When ScNa3Cl6 [#14] is calculated with DFT (r2SCAN), the vibrational entropy at 50 K is 49 J/(mol K), the vibrational entropy at 100 K is 137 J/(mol K), the vibrational entropy at 200 K is 275 J/(mol K), the vibrational entropy at 298 K is 367 J/(mol K), the vibrational entropy at 600 K is 536 J/(mol K) and the vibrational entropy at 1000 K is 662 J/(mol K).

We ran r2SCAN+rVV10 on ordered Sr0.75Ca0.25S [#123] and found that its vibrational entropy at 50 K is 5.2 J/(mol K), its vibrational entropy at 100 K is 20.2 J/(mol K), its vibrational entropy at 200 K is 46.6 J/(mol K), its vibrational entropy at 298 K is 64.6 J/(mol K), its vibrational entropy at 600 K is 98.4 J/(mol K) and its vibrational entropy at 1000 K is 123.6 J/(mol K).

When CrGaSe3 [#62] is calculated with DFT (r2SCAN), the vibrational entropy at 50 K is 18.5 J/(mol K), the vibrational entropy at 100 K is 56.5 J/(mol K), the vibrational entropy at 200 K is 122.0 J/(mol K), the vibrational entropy at 298 K is 167.0 J/(mol K), the vibrational entropy at 600 K is 251.0 J/(mol K) and the vibrational entropy at 1000 K is 314.0 J/(mol K).

We ran DFT (r2SCAN) on Pt2Ca5 [#15] and found that its vibrational entropy at 50 K is 44.8 J/(mol K), its vibrational entropy at 100 K is 116.9 J/(mol K), its vibrational entropy at 200 K is 219.1 J/(mol K), its vibrational entropy at 298 K is 285.6 J/(mol K), its vibrational entropy at 600 K is 405.3 J/(mol K) and its vibrational entropy at 1000 K is 493.5 J/(mol K).

We ran r2SCAN+U+rVV10 on Fr2VCl6 [I4/mmm] and found that its vibrational entropy at 50 K is 71.1 J/(mol K), its vibrational entropy at 100 K is 156.6 J/(mol K), its vibrational entropy at 200 K is 280.8 J/(mol K), its vibrational entropy at 298 K is 362.7 J/(mol K), its vibrational entropy at 600 K is 514.8 J/(mol K) and its vibrational entropy at 1000 K is 628.2 J/(mol K).

When NbAg3Se2S2 [#35] is calculated with r2SCAN+rVV10, the vibrational entropy at 50 K is 60.8 J/(mol K), the vibrational entropy at 100 K is 130.4 J/(mol K), the vibrational entropy at 200 K is 236.0 J/(mol K), the vibrational entropy at 298 K is 308.0 J/(mol K), the vibrational entropy at 600 K is 442.4 J/(mol K) and the vibrational entropy at 1000 K is 543.2 J/(mol K).

We ran DFT (r2SCAN) on Na4MgS6C6N6 [#163] and found that its vibrational entropy at 50 K is 78 J/(mol K), its vibrational entropy at 100 K is 221 J/(mol K), its vibrational entropy at 200 K is 448 J/(mol K), its vibrational entropy at 298 K is 612 J/(mol K), its vibrational entropy at 600 K is 941 J/(mol K) and its vibrational entropy at 1000 K is 1208 J/(mol K).

We ran DFT (r2SCAN) on Sn7TiO16 [#71] and found that its vibrational entropy at 50 K is 19 J/(mol K), its vibrational entropy at 100 K is 89 J/(mol K), its vibrational entropy at 200 K is 262 J/(mol K), its vibrational entropy at 298 K is 418 J/(mol K), its vibrational entropy at 600 K is 770 J/(mol K) and its vibrational entropy at 1000 K is 1061 J/(mol K).

When InGa3O6 [Cm] is calculated with DFT (r2SCAN), the vibrational entropy at 50 K is 13 J/(mol K), the vibrational entropy at 100 K is 49 J/(mol K), the vibrational entropy at 200 K is 127 J/(mol K), the vibrational entropy at 298 K is 195 J/(mol K), the vibrational entropy at 600 K is 343 J/(mol K) and the vibrational entropy at 1000 K is 464 J/(mol K).

When VMg2SbO6 [#146] is calculated with DFT (r2SCAN), the vibrational entropy at 50 K is 4 J/(mol K), the vibrational entropy at 100 K is 24 J/(mol K), the vibrational entropy at 200 K is 88 J/(mol K), the vibrational entropy at 298 K is 153 J/(mol K), the vibrational entropy at 600 K is 300 J/(mol K) and the vibrational entropy at 1000 K is 421 J/(mol K).

When TbS2 [#14] is calculated with DFT (r2SCAN), the vibrational entropy at 50 K is 9.0 J/(mol K), the vibrational entropy at 100 K is 29.1 J/(mol K), the vibrational entropy at 200 K is 65.7 J/(mol K), the vibrational entropy at 298 K is 92.1 J/(mol K), the vibrational entropy at 600 K is 141.9 J/(mol K) and the vibrational entropy at 1000 K is 179.7 J/(mol K).

When MnF4 [#14] is calculated with r2SCAN+U+rVV10, the vibrational entropy at 50 K is 8.5 J/(mol K), the vibrational entropy at 100 K is 28.0 J/(mol K), the vibrational entropy at 200 K is 69.5 J/(mol K), the vibrational entropy at 298 K is 104.0 J/(mol K), the vibrational entropy at 600 K is 179.0 J/(mol K) and the vibrational entropy at 1000 K is 240.0 J/(mol K).

We ran DFT (r2SCAN) on CdSO4·H2O [#14] and found that its vibrational entropy at 50 K is 17.1 J/(mol K), its vibrational entropy at 100 K is 48.6 J/(mol K), its vibrational entropy at 200 K is 105.3 J/(mol K), its vibrational entropy at 298 K is 151.2 J/(mol K), its vibrational entropy at 600 K is 258.3 J/(mol K) and its vibrational entropy at 1000 K is 353.7 J/(mol K). As measured, it has a standard entropy of 154 J/(mol K) for CdSO4(H2O) (monoclinic, 298 K).

When CrHoTeO6 [#163] is calculated with r2SCAN+U, the vibrational entropy at 50 K is 9.0 J/(mol K), the vibrational entropy at 100 K is 36.0 J/(mol K), the vibrational entropy at 200 K is 98.1 J/(mol K), the vibrational entropy at 298 K is 155.7 J/(mol K), the vibrational entropy at 600 K is 286.2 J/(mol K) and the vibrational entropy at 1000 K is 394.2 J/(mol K).

We ran DFT (r2SCAN) on spinel Cr2MgS4 and found that its vibrational entropy at 50 K is 7.7 J/(mol K), its vibrational entropy at 100 K is 35.0 J/(mol K), its vibrational entropy at 200 K is 105.7 J/(mol K), its vibrational entropy at 298 K is 162.4 J/(mol K), its vibrational entropy at 600 K is 275.1 J/(mol K) and its vibrational entropy at 1000 K is 362.6 J/(mol K).

When Zn2SrN2 [#164] is calculated with DFT (r2SCAN), the vibrational entropy at 50 K is 8.5 J/(mol K), the vibrational entropy at 100 K is 34.0 J/(mol K), the vibrational entropy at 200 K is 85.0 J/(mol K), the vibrational entropy at 298 K is 124.5 J/(mol K), the vibrational entropy at 600 K is 204.5 J/(mol K) and the vibrational entropy at 1000 K is 267.0 J/(mol K).

We ran DFT (r2SCAN) on WO3 [#14] and found that its vibrational entropy at 50 K is 4.8 J/(mol K), its vibrational entropy at 100 K is 18.4 J/(mol K), its vibrational entropy at 200 K is 49.2 J/(mol K), its vibrational entropy at 298 K is 75.2 J/(mol K), its vibrational entropy at 600 K is 132.4 J/(mol K) and its vibrational entropy at 1000 K is 180.4 J/(mol K). Experiment gives WO3 (monoclinic, P21/c) a standard entropy of 18.14 cal/(mol K) (298 K).

We ran DFT (r2SCAN) on WMo [Cmmm] and found that its vibrational entropy at 50 K is 3.2 J/(mol K), its vibrational entropy at 100 K is 16.6 J/(mol K), its vibrational entropy at 200 K is 42.4 J/(mol K), its vibrational entropy at 298 K is 60.4 J/(mol K), its vibrational entropy at 600 K is 94.0 J/(mol K) and its vibrational entropy at 1000 K is 119.2 J/(mol K).

When tetragonal InAgS2 is calculated with DFT (r2SCAN), the vibrational entropy at 50 K is 30.8 J/(mol K), the vibrational entropy at 100 K is 64.8 J/(mol K), the vibrational entropy at 200 K is 116.4 J/(mol K), the vibrational entropy at 298 K is 152.0 J/(mol K), the vibrational entropy at 600 K is 218.8 J/(mol K) and the vibrational entropy at 1000 K is 269.2 J/(mol K).

We ran r2SCAN+rVV10 on Sr2BaS3 [#164] and found that its vibrational entropy at 50 K is 22.2 J/(mol K), its vibrational entropy at 100 K is 73.8 J/(mol K), its vibrational entropy at 200 K is 157.2 J/(mol K), its vibrational entropy at 298 K is 212.4 J/(mol K), its vibrational entropy at 600 K is 314.4 J/(mol K) and its vibrational entropy at 1000 K is 390.0 J/(mol K).

We ran DFT (r2SCAN) on Heusler GaNbCo2 and found that its vibrational entropy at 50 K is 5.2 J/(mol K), its vibrational entropy at 100 K is 28.8 J/(mol K), its vibrational entropy at 200 K is 78.4 J/(mol K), its vibrational entropy at 298 K is 114.0 J/(mol K), its vibrational entropy at 600 K is 181.2 J/(mol K) and its vibrational entropy at 1000 K is 231.2 J/(mol K).

When CuNbO3F [P-1] is calculated with DFT (r2SCAN), the vibrational entropy at 50 K is 7.8 J/(mol K), the vibrational entropy at 100 K is 30.0 J/(mol K), the vibrational entropy at 200 K is 79.8 J/(mol K), the vibrational entropy at 298 K is 122.4 J/(mol K), the vibrational entropy at 600 K is 211.8 J/(mol K) and the vibrational entropy at 1000 K is 285.0 J/(mol K).

We ran DFT (r2SCAN) on YBaGe4N7 [#186] and found that its vibrational entropy at 50 K is 17 J/(mol K), its vibrational entropy at 100 K is 65 J/(mol K), its vibrational entropy at 200 K is 164 J/(mol K), its vibrational entropy at 298 K is 247 J/(mol K), its vibrational entropy at 600 K is 434 J/(mol K) and its vibrational entropy at 1000 K is 590 J/(mol K).

When NiCoTe2O6 [#5] is calculated with r2SCAN+U, the vibrational entropy at 50 K is 24 J/(mol K), the vibrational entropy at 100 K is 71 J/(mol K), the vibrational entropy at 200 K is 159 J/(mol K), the vibrational entropy at 298 K is 230 J/(mol K), the vibrational entropy at 600 K is 382 J/(mol K) and the vibrational entropy at 1000 K is 504 J/(mol K).

We ran DFT (r2SCAN) on Be2TeSe [I-42d] and found that its vibrational entropy at 50 K is 8.4 J/(mol K), its vibrational entropy at 100 K is 29.2 J/(mol K), its vibrational entropy at 200 K is 66.0 J/(mol K), its vibrational entropy at 298 K is 95.6 J/(mol K), its vibrational entropy at 600 K is 158.0 J/(mol K) and its vibrational entropy at 1000 K is 207.2 J/(mol K).

We ran r2SCAN+rVV10 on K2Sn2Se5 [C2/c] and found that its vibrational entropy at 50 K is 66.6 J/(mol K), its vibrational entropy at 100 K is 161.1 J/(mol K), its vibrational entropy at 200 K is 294.3 J/(mol K), its vibrational entropy at 298 K is 378.9 J/(mol K), its vibrational entropy at 600 K is 532.8 J/(mol K) and its vibrational entropy at 1000 K is 647.1 J/(mol K).

When AlMnCu2Te4 [#121] is calculated with r2SCAN+rVV10, the vibrational entropy at 50 K is 55.2 J/(mol K), the vibrational entropy at 100 K is 131.2 J/(mol K), the vibrational entropy at 200 K is 243.2 J/(mol K), the vibrational entropy at 298 K is 317.6 J/(mol K), the vibrational entropy at 600 K is 453.6 J/(mol K) and the vibrational entropy at 1000 K is 554.4 J/(mol K).

We ran r2SCAN+rVV10 on 3R graphite (C) and found that its vibrational entropy at 50 K is 0.3 J/(mol K), its vibrational entropy at 100 K is 1.0 J/(mol K), its vibrational entropy at 200 K is 3.1 J/(mol K), its vibrational entropy at 298 K is 5.7 J/(mol K), its vibrational entropy at 600 K is 14.3 J/(mol K) and its vibrational entropy at 1000 K is 23.9 J/(mol K). Measurements on C (graphite, P63/mmc) find a standard entropy of 5.69 J/(mol K) (298 K).

When L12 Zn3Nb [#221] is calculated with DFT (r2SCAN), the vibrational entropy at 50 K is 8.8 J/(mol K), the vibrational entropy at 100 K is 39.2 J/(mol K), the vibrational entropy at 200 K is 93.2 J/(mol K), the vibrational entropy at 298 K is 129.6 J/(mol K), the vibrational entropy at 600 K is 197.2 J/(mol K) and the vibrational entropy at 1000 K is 248.0 J/(mol K).

When KH2PO4 [Fdd2] is calculated with DFT (r2SCAN), the vibrational entropy at 50 K is 12.8 J/(mol K), the vibrational entropy at 100 K is 40.0 J/(mol K), the vibrational entropy at 200 K is 88.8 J/(mol K), the vibrational entropy at 298 K is 128.0 J/(mol K), the vibrational entropy at 600 K is 219.2 J/(mol K) and the vibrational entropy at 1000 K is 303.2 J/(mol K). In experiments on KH2PO4 (I-42d), the standard entropy is 134.9 J/(mol K) (298.15 K, National Bureau of Standards evaluation of calorimetric data).

We ran DFT (r2SCAN) on Pb2Hg4O19N6 [#227] and found that its vibrational entropy at 50 K is 170 J/(mol K), its vibrational entropy at 100 K is 381 J/(mol K), its vibrational entropy at 200 K is 663 J/(mol K), its vibrational entropy at 298 K is 859 J/(mol K), its vibrational entropy at 600 K is 1271 J/(mol K) and its vibrational entropy at 1000 K is 1624 J/(mol K).

When Na3K2P3O10 [#15] is calculated with DFT (r2SCAN), the vibrational entropy at 50 K is 32 J/(mol K), the vibrational entropy at 100 K is 115 J/(mol K), the vibrational entropy at 200 K is 265 J/(mol K), the vibrational entropy at 298 K is 382 J/(mol K), the vibrational entropy at 600 K is 634 J/(mol K) and the vibrational entropy at 1000 K is 844 J/(mol K).